Computed values

* monoclinic Cl7Mn2Na2 (space group C2/m, monoclinic): hybrid DFT (HSE06) computed band gap 1.20 eV
* tetragonal BaN2Zr (space group P4/nmm, tetragonal), Zr_i defect: hybrid DFT (HSE06) (remark: further charges may be stable) transition level above valence band (+4/+3) 1.98 eV, transition level below conduction band (+4/+3) 0.08 eV, transition level above valence band (+3/+2) 2.02 eV, transition level below conduction band (+3/+2) 0.05 eV, transition level above valence band (+2/+1) 2.05 eV, transition level below conduction band (+2/+1) 0.02 eV
* Ba2Ag3AuBi4 (space group P-4m2): r2SCAN+rVV10 colour CIELAB (L*) 75, colour CIELAB (a*) -3, colour CIELAB (b*) -2, colour CIELAB (C*) 4
* trigonal O6PdTeTi (space group P-31c, trigonal): DFT (r2SCAN) elastic constant (C11) 292 GPa, elastic constant (C12) 149 GPa, elastic constant (C13) 80.5 GPa, elastic constant (C33) 155 GPa, elastic constant (C44) 56.2 GPa, elastic constant (C15) 11.1 GPa
* Hf2Ga3/BeTe(110): r2SCAN with HSE06 band edges (remark: this method failed its lab check) electron barrier 1.78 eV, hole barrier 0.63 eV
* NiHfTeO6 (space group P-31c): r2SCAN+U largest spin moment within a sphere 1.76 μB, mean spin splitting in the top 1 eV of filled states 0.018 eV, mean spin splitting in the bottom 1 eV of empty states 0.020 eV, best other order less best altermagnet 1.1 meV per magnetic atom
* orthorhombic InMg2N4P (space group Pmn21, orthorhombic): DFT (r2SCAN) static dielectric constant 9.2
* trigonal C4GeSi4Sn (space group P3m1, trigonal): PET-OMat-S (machine-learned potential) lowest optical phonon at the zone centre (negative if imaginary) 62.63 cm⁻¹
* Zr3Se (space group Pnma): DFT (r2SCAN) states at the Fermi level per eV per atom of its element (Zr 4d) 0.71, states at the Fermi level per eV per atom of its element (Se 4p) 0.048
* Sc2AlN3 (space group P-3m1): DFT (r2SCAN) lattice constant a 3.091 Å, lattice constant c 7.532 Å, density 4.233 g/cm³, mean distance to the nearest neighbour 2.165 Å, shortest distance from Al to its first shell of neighbours 2.109 Å, longest distance from Al to its first shell of neighbours 2.109 Å
* monoclinic CeK2ScTe4 (space group P2/m, monoclinic): r2SCAN+rVV10 shifted to the HSE06 gap refractive index at 589 nm (perpendicular to the ab plane) 2.45, refractive index at 589 nm (along b) 2.71, refractive index at 589 nm (along a) 2.74
* monoclinic FeS5Th2 (space group C2/c, monoclinic), evaluated at temperature T = 600 K: DFT (r2SCAN) cubic forces at classical thermal displacements percent of harmonic 23, four phonon percent of heat carrying phonons scattering 9, tunnelling percent of conductivity 27
* CaPtGe3 (space group I4mm): DFT (r2SCAN) states at the Fermi level per eV per atom of its element (Ca 3d) 0.15, states at the Fermi level per eV per atom of its element (Pt 5d) 0.21, states at the Fermi level per eV per atom of its element (Ge 4s) 0.040, states at the Fermi level per eV per atom of its element (Ge 4p) 0.28
* DyRhBi (space group P-62m): DFT (r2SCAN) electrons per atom (filled shells, Dy 5d) 2.1, band centre from the Fermi level (filled shells, Dy 5d) -2.67 eV, electrons per atom (filled shells, Rh 4d) 8.5, band centre from the Fermi level (filled shells, Rh 4d) -2.42 eV, electrons per atom (filled shells, Bi 6s) 1.6, band centre from the Fermi level (filled shells, Bi 6s) -11.73 eV
* orthorhombic Mo2Si6W (space group Fmmm, orthorhombic), (0 1 0) slab, 7.8 Å thick: DFT (r2SCAN) surface energy 2.48 J/m²
* TiPt9Al2 (space group P4/mmm): DFT (r2SCAN) quadrupole coupling size (Al) 0.263 MHz, highest NQR line (Al) 0.079 MHz
* orthorhombic Au4Cu3Mg (space group Pmma, orthorhombic): DFT (r2SCAN) absorption of a small sphere in water (400 to 700 nm) 26 μm²/μm³, absorption of a small sphere in water (700 to 1350 nm) 1.5 μm²/μm³
* trigonal ILiMnO6 (space group P312, trigonal): DFT (r2SCAN) electrons per atom (filled shells, Mn 3d) 4.8, band centre from the valence band top (filled shells, Mn 3d) -2.95 eV, electrons per atom (filled shells, I 5p) 1.4, band centre from the valence band top (filled shells, I 5p) -6.36 eV, electrons per atom (filled shells, O 2p) 4.9, band centre from the valence band top (filled shells, O 2p) -2.69 eV
* half-Heusler RuSbV, holes: r2SCAN + spin-orbit coupling (remark: The undoped crystal's own electrons and holes change the coefficient by 10 μV/K or more up to 10¹⁹ per cm³ at 600 K and up to 10²⁰ at 900 K, and the second set's often at heavier doping and lower temperature too. Those values, of which some even have their sign reversed, hang on the gap, and on giving electrons and holes the same relaxation time. HSE06 gives these bands a gap of 1.05 eV) Seebeck coefficient at 300 K (doping 1e+18 per cm³) 625 μV/K, Seebeck coefficient at 300 K (doping 1e+19 per cm³) 429 μV/K, Seebeck coefficient at 300 K (doping 1e+20 per cm³) 242 μV/K, Seebeck coefficient at 300 K (doping 1e+21 per cm³) 98 μV/K
* Sr2Ge3O8 (space group P-1): r2SCAN+rVV10 formation energy -2.40 eV per atom
* monoclinic Cu2GeMgSeTe3 (space group Cm, monoclinic): DFT (LDA) (remark: doubtful: it includes the strain energy of another functional's geometry) formation energy -0.25 eV per atom
* monoclinic CdTe2Zn (space group Cm, monoclinic): r2SCAN+rVV10 bulk over shear modulus 2.64, longitudinal sound speed 3.49 km/s, transverse sound speed 1.75 km/s, mean sound speed 1.96 km/s, Debye temperature 185 K, minimum lattice thermal conductivity 0.39 W/(m K)
* orthorhombic BaGaLaO4 (space group P212121, orthorhombic): DFT (r2SCAN) electron mass (along c) 0.97 m_e, electron mass (along b) 0.99 m_e, electron mass (along a) 1.3 m_e
* ZnScNpO6 (space group P-31c): DFT (r2SCAN) nearest neighbours (Np–O) 2.02 Å, nearest neighbours (Zn–O) 2.10 Å, nearest neighbours (Sc–O) 2.13 Å
* orthorhombic F6MgRbTl (space group Imma, orthorhombic): DFT (r2SCAN) volume 17.2 Å³ per atom
* monoclinic CuV2 (space group P21/m, monoclinic): DFT (r2SCAN) net magnetic moment 0.00 μB per atom
* orthorhombic S2Sc2Te (space group Immm, orthorhombic): AM05 mean electron effective mass 0.55 electron masses
* cubic Co2FeGa (space group Fm-3m, cubic): DFT (r2SCAN) shear modulus 105 GPa, Young's modulus 269 GPa
* cubic EuNaPd4 (space group F-43m, cubic): DFT (r2SCAN) plasma frequency 3.19 eV, rms Fermi velocity 2.59 ×10⁵ m/s, resistivity times mean free path 18.0 ×10⁻¹⁶ Ω m², spin polarisation of current -21 %
* C10H12N2O8S2 (space group P-1), at 1 GPa: HSE06+D3(BJ) volume 9.8 Å³ per atom [measured: C10H12N2O8S2 (P-1) at ambient pressure: volume 10.53 Å³/atom (diffraction)]
* NbV3O10 (space group Pmn21), (001) surface: DFT (r2SCAN) surface energy 0.49 J/m²
* monoclinic zinc tetrafluoroborate (space group C2/m, monoclinic): r2SCAN+rVV10 quadrupole coupling size (B) 0.799 MHz, highest NQR line (B) 0.400 MHz